| Formula | Symmetry | System | Functional | Remark | Result | experiment |
|---|---|---|---|---|---|---|
| La4Bi2TeSe | P2/m | - | r2SCAN+rVV10 | - | V_zz(Te) -3.37 ×10²¹ V/m²; η of the EFG at Te 0.34; V_zz(Se) -1.77 ×10²¹ V/m²; η of the EFG at Se 0.54 | - |
| SnPbGe2 | Pmc21 | +1.6% biaxial strain in the (001) plane | hybrid DFT (HSE06) | - | calculated electronic band gap 0.00 eV | - |
| CoIr2 | Cmcm | - | DFT (r2SCAN) | - | maximum spin moment within an atomic sphere 1.92 μ_B | - |
| corundum-type Ga2O3 | - | Ga-site vacancy, in the growth that favours it most | r2SCAN with HSE06 band edges | - | midgap formation energy 4.62 eV | - |
| Ba6Sr5CaMg4 | C2/m | +1% biaxial strain in the (010) plane | DFT (r2SCAN) | - | calculated electronic band gap 0.00 eV | - |
| Ag2GeO3 | Cmc21 | - | DFT (r2SCAN) | - | ε_s 13.8 | - |
| Pb2ScBiO6 | Fm-3m | - | hybrid DFT (HSE06) | - | calculated electronic band gap 3.58 eV | - |
| Ba5Sb2O2 | P4/mmm | at 300 K | r2SCAN+rVV10 | - | lattice thermal conductivity 1.1 W/m-K; κ_lat without phonon-isotope scattering 1.1 W/m-K; lattice contribution to the thermal conductivity with 100 nm grains 0.93 W/m-K; lattice thermal diffusivity (D_lat) 0.89 mm²/s; volumetric heat capacity at constant volume 1.20 MJ/(m³ K); anharmonic phonon linewidth as a percentage of phonon frequency (weighted by heat capacity) 7.6 | - |
| (NH4)(N3) | Pmna | - | r2SCAN+rVV10 | - | m*_DOS (electrons) 1.3 m_0; effective density of states in the conduction band at 300 K 3.8e+19 cm⁻³; splitting between the lowest and second-lowest conduction bands 0.44 eV; effective mass of a hole (m*_h) 4.8 m_0; effective hole mass for density of states calculations 4.6 m_0; effective density of states in the valence band at 300 K 2.5e+20 cm⁻³ | - |
| K3Cu2Cl9 | P-3m1 | - | DFT (r2SCAN) | - | per-atom electron population of the occupied K(3p) states 6.0; potassium 3p band centre (filled states only, valence band top at zero) -11.54 eV; per-atom electron population of the occupied Cu(3d) states 9.2; copper 3d band centre (filled states only, valence band top at zero) -3.22 eV; per-atom electron population of the occupied Cl(3p) states 5.5; chlorine 3p band centre (filled states only, valence band top at zero) -1.63 eV | - |
| Y2RuB10 | Pbam | - | DFT (r2SCAN) | - | stiffness coefficient c11 348 GPa; stiffness coefficient c12 175 GPa; stiffness coefficient c13 46.1 GPa; stiffness coefficient c22 347 GPa; stiffness coefficient c23 47.0 GPa; stiffness coefficient c33 446 GPa | - |
| FeRhIrZn | F-43m | - | DFT (r2SCAN) | - | per-atom electron population of the occupied Zn(3d) states 10; band center ε_3d − E_F of occupied Zn states -6.89 eV | - |
| GaAs | - | defect pair of a B-for-Ga substitution and an As antisite on the Ga site | hybrid DFT (HSE06) | - | binding energy E_b (positive if bound) for Fermi level at the valence band maximum 0.00 eV; binding energy E_b (positive if bound) for Fermi level in the middle of the gap 0.10 eV; binding energy E_b (positive if bound) for Fermi level at the conduction band minimum 0.19 eV; binding energy E_b (positive if bound) for neutral pair from neutral constituents 0.19 eV | - |
| Ni2AuPb | Fm-3m | - | DFT (LDA) | - | ΔE_f 0.09 eV per atom | - |
| Rb2BiPuS4 | P2/m | - | r2SCAN+rVV10 | - | electron effective mass 37.00 m_0 | - |
| Cs5P5Se12 | P-4 | - | rVV10 | - | average volume per atom 33.2 Å³/atom | volume = 33.46 Å³/atom (292 K, diffraction) |
| Sr2CdO3 | Imm2 | neutral Cd-site vacancy, 30-atom cell | DFT (PBEsol) | - | total spin moment m_s of the cell 2 μ_B; largest atomic spin magnetic moment 0.214 μ_B | - |
| Sn3GeO8 | Cmmm | (111) surface | DFT (r2SCAN) | - | surface energy per unit area 1.54 J/m² | - |
| K6H2ICl3 | C2/m | - | r2SCAN+SOC | - | valence-band spin-splitting energy 0.00 meV; linear spin-splitting coefficient for holes 0.00 eV Å; CB spin splitting 0.00 meV; conduction-band spin-splitting coefficient α 0.00 eV Å | - |
| trigonal Cs3Sb2Cl9 | P-3m1 | - | r2SCAN+rVV10 | - | largest component of the Pockels tensor 0.00 pm/V; max. electro-optic FOM (n³r) 0.00 pm/V; highest n³r normalized by the relative permittivity in the field direction 0.00 pm/V | - |
| Nd(OH)2F | P21/m | - | r2SCAN+rVV10 | - | ρ 5.18 g cm⁻³; energy relative to competing phases -5 meV atom⁻¹ | - |
| Cs2HfF6 | P-3m1 | Cl-for-F substitution, in the growth that favours it most | r2SCAN with HSE06 band edges | further charges may be stable | E_f(q = +2, E_F = E_VBM) -3.06 eV; E_f(q = +1, E_F = E_VBM) -1.34 eV; E_f(q = 0, E_F = E_VBM) 0.55 eV | - |
| NaUF5·H2O | P21/c | - | r2SCAN+U | - | average volume of sodium atoms by Bader partitioning 8.7 Å3; average volume of uranium atoms by Bader partitioning 15.1 Å3; average volume of oxygen atoms by Bader partitioning 19.0 Å3; average volume of hydrogen atoms by Bader partitioning 2.0 Å3; average volume of fluorine atoms by Bader partitioning 13.8 Å3 | - |
| BaAl2Br8 | P2/c | - | r2SCAN+rVV10 | - | effective hole mass for density of states calculations 3.4 m_0; effective density of states in the valence band at 300 K 1.6e+20 cm⁻³; splitting of the top two valence bands 0.00 eV | - |